ScInTe3 [Cmc21] | HSE06+D3 | bulk modulus in HSE06: 31.8 GPa | shear modulus in HSE06: 18 GPa | Young's modulus in HSE06: 45 GPa
scheelite-type barium tungstate [I4₁/a] | DFT-HSE06 | bulk modulus in HSE06: 59 GPa | shear modulus in HSE06: 26 GPa | Young's modulus in HSE06: 67 GPa; vs observed: bulk modulus 57 GPa (scheelite, powder x-ray diffraction under pressure)
rock salt scandium monosulfide [Fm3̄m] | DFT-HSE06 | bulk modulus in HSE06: 111 GPa | shear modulus in HSE06: 57 GPa | Young's modulus in HSE06: 146 GPa